CuCo3Cr2 in P4/mmm | SevenNet-0 (machine-learned potential) | energy of formation 0.05 eV per atom
C16H12FeN8 in C2/c | r2SCAN meta-GGA | r2SCAN gap without the coupling 1.52 eV
Zr2Hf3S6Te4 in P1, neutral Te vacancy (site 3 of 4), 30 atoms/cell | r2SCAN meta-GGA | density of states within about 0.4 eV of the Fermi level 0.384 states/eV per atom
PrSO5H in P2_1/c, absolute temperature 300 K | r2SCAN meta-GGA | cubic forces at classical thermal displacements percent of harmonic 14
PuSnOSe2 in P4/nmm | r2SCAN+rVV10 | field gradient Vzz (O) 1.10 ×10²¹ V/m² | field gradient's asymmetry (O) 0.73 | quadrupole coupling size (O) 0.682 MHz | highest NQR line (O) 0.189 MHz
olivine-type ErNaGeO4 | r2SCAN meta-GGA | rms displacement at 298 K (Na, a) 0.119 Å | rms displacement at 298 K (Na, b) 0.106 Å | rms displacement at 298 K (Na, c) 0.099 Å | rms displacement at 298 K (Er, a) 0.065 Å | rms displacement at 298 K (Er, b) 0.069 Å | rms displacement at 298 K (Er, c) 0.069 Å
K2SiAs2 in Ibam | r2SCAN meta-GGA | lattice constant a 7.002 Å | lattice constant b 13.32 Å | lattice constant c 6.355 Å [observed: a = 6.999 Å (quoted from Hurng et al., on the paper's own axes)]
monoclinic copper germanium sulphide in Cc, +0.8% uniaxial deformation along [001] | r2SCAN meta-GGA | volume 18.3 Å³ per atom
(100) IrMnBaAs2 surface in I-4m2, t_film = 3.9 Å | DFT (PBEsol) (remark: not the ground state) | surface energy 1.03 J/m²
SrNi2P2O8 in P-1 | r2SCAN+U | mean Bader basin volume (Sr) 16.8 Å³ | mean Bader basin volume (Ni) 9.2 Å³ | mean Bader basin volume (P) 2.8 Å³ | mean Bader basin volume (O) 13.7 Å³
Rh5NiTa2 in Pbam | r2SCAN meta-GGA | site moments (Ni) 0.17 μB
CdScCeH7 in P4/nmm | r2SCAN+rVV10 | energy of formation -0.31 eV per atom
AlFe4VSi2 in R-3m | r2SCAN meta-GGA | hole mass (in the ab plane) 0.69 m_e | hole mass (along c) 0.72 m_e
Ag4BaBr6 in I-42m | r2SCAN+rVV10 | mean electron mass 0.36 electron masses
Pu2AgTlBr8 in P2/m | r2SCAN+rVV10 shifted to the HSE06 gap | refractive index at long wavelengths 1.92 | electronic permittivity 3.67 | refractive index at 589 nm 1.97 | birefringence at long wavelengths 0.104 | birefringence at 589 nm 0.122 | Abbe number 23
AlB2-type scandium diboride | r2SCAN meta-GGA | rms displacement along one axis at 298 K (Sc) 0.052 Å | rms displacement along one axis at 298 K (B) 0.061 Å
Cd2Pb4O4BrCl3 in P1, biaxially strained by +0.75% in the (010) plane | DSH | calculated smallest direct gap 4.219 eV
AuLa5S4 in C2/m | r2SCAN+rVV10 | interband ε2 (0.5 eV) 48 | interband ε2 (0.75 eV) 42 | interband ε2 (1 eV) 30 | interband ε2 (1.25 eV) 19 | interband ε2 (1.5 eV) 9.2 | interband ε2 (2 eV) 3.7
BEL (La2Be2O5) in C2/c, p-type carriers | HSE06+SOC | Seebeck coefficient at 300 K (doping 1e+18 per cm³) 600 μV/K | Seebeck coefficient at 300 K (doping 1e+19 per cm³) 404 μV/K | Seebeck coefficient at 300 K (doping 1e+20 per cm³) 220 μV/K | Seebeck coefficient at 300 K (doping 1e+21 per cm³) 87 μV/K
lead disulfide (PbS2) in I4/mcm | HSE06 hybrid DFT | lattice constant a 6.131 Å | lattice constant c 7.571 Å | density 6.332 g/cm³ | mean distance to the nearest neighbour 2.412 Å | shortest distance from S to its first shell of neighbours 2.072 Å | longest distance from S to its first shell of neighbours 2.072 Å
VNb2Ba3O9 in P-3m1, absolute temperature 600 K | r2SCAN+U | lattice thermal conductivity (a) 3.7 W/(m K) | lattice thermal conductivity (b) 3.7 W/(m K) | lattice thermal conductivity (c) 3.6 W/(m K)
As2TeSeCl2 in P-1 | optB88-vdW | volume 27.1 Å³ per atom
GaAlHgSe2 in C2/m | HSE06 hybrid DFT (remark: doubtful: it includes the strain energy of another functional's geometry) | energy of mixing from HgGa2Se2 and HgAl2Se2 in the C2/m structure -13.23 meV/atom
BiCd2Rb2As in P4mm | r2SCAN+rVV10 | nearest neighbours (Cd–As) 2.85 Å | nearest neighbours (Cd–Bi) 3.00 Å | nearest neighbours (Rb–As) 3.58 Å | nearest neighbours (Rb–Bi) 3.62 Å
C2Cl4N3As in Cmcm, on the lattice of C2Cl4N3P | DFT-LDA | hole mass (harmonic mean over directions) 1.799 m_e
(211) InPt2La2 surface in P4/mbm | r2SCAN+rVV10 | work function 3.22 eV
ZnHgSSe in P6_3mc | DFT (PBEsol) | calculated band gap 0.20 eV
Cs2CuNbSe4 in Fddd | r2SCAN+SOC | valence spin splitting 0.00 meV | valence spin splitting coefficient α 0.00 eV Å | conduction spin splitting 0.00 meV | conduction spin splitting coefficient α 0.00 eV Å
ferrous sulphite (FeSO3) in R-3 | r2SCAN+U | largest spin moment within a sphere 3.48 μB
RbCuMnTe2 in I-4m2, +1.2% uniaxial strain along [001] | DFT (PBEsol) | net moment 1.00 μB per atom
TlCdZrMg in Pmmm | r2SCAN meta-GGA | mean interband ε2 from 800 to 2500 nm 21
PaS3 in P2_1/m | r2SCAN+rVV10 | states at Fermi level with spin-orbit coupling 0.51 per eV per atom